Simulation summary

Task: estimate the r2SCAN+rVV10 result for a film of rhombohedral KLaS2(10-14) on cubic AlAs(110).
Answer: work of separation 0.57 J m⁻², shortest interatomic distance across the interface 2.30 angstrom and interfacial dipole -1.48 eV

Task: estimate the r2SCAN result for famatinite Cu3SbS4 (I-42m, #121).
Answer: E_f -0.31 eV atom⁻¹
Experiment gives Cu3SbS4 (I-42m) a formation enthalpy of -248 kJ/mol (powder, 298 K, EMF).

Task: estimate the r2SCAN+U+rVV10 result for KSrCrCl6 (P-31c).
Answer: Cr magnetic moment 2.75 μB

Task: estimate the r2SCAN+rVV10 result for HgSn3SbP (P21/m, #11).
Answer: magnetic moment per atom 0.00 Bohr magnetons per atom

Task: estimate the HSE06 result for Au4Ga3RhO8 (P63/mmc, #194).
Answer: calculated band gap 1.10 eV

Task: estimate the r2SCAN+DMFT at 600 K with a fixed double counting, paramagnetic, with an assumed rate for phonons result for Fe2Co3Si (P-3m1) (double counting: fixed, bands: r2scan, kelvin: 600).
Answer: electrical resistivity at 600 K from dynamical mean-field theory 154.7 μΩ cm and DMFT thermopower in the paramagnetic state at 600 K -23 μV/K

Task: estimate the r2SCAN result for LaAl2 (P63/mmc).
Answer: bandwidth of hyperbolic dispersion 0.00 eV and mean imaginary part of the interband dielectric function from 800 to 2500 nm 43

Q: What does r2SCAN give for the (110) face of TiPd2Zn3 (P4mm, #99) (thickness t = 4.5 Å)?
A: The surface formation energy is 1.23 J m⁻².

Q: What does r2SCAN give for CaMn2O5 (Pmmn, #59)?
A: The average volume per atom is 10.3 Å^3/atom.

Task: estimate the r2SCAN+rVV10 with HSE06 band edges result for I-42d CdSnAs2(110) on Immm RbO(001).
Answer: valence-band edge of CdSnAs2 above that of RbO 0.24 eV and conduction-band edge of CdSnAs2 above that of RbO -3.06 eV

Q: What does SCAN give for In2GaP3 (Immm, #71) (remark: doubtful: it includes the strain energy of another functional's geometry)?
A: The E_f is 0.01 eV atom⁻¹.

Q: What does r2SCAN+rVV10 give for Ag4ZrSe4 (I-42m)?
A: The relative change in cell parameter a (%) for a relative volume change of 1% is 0.23 and the percentage change in lattice constant c for a volume change of 1% is 0.54.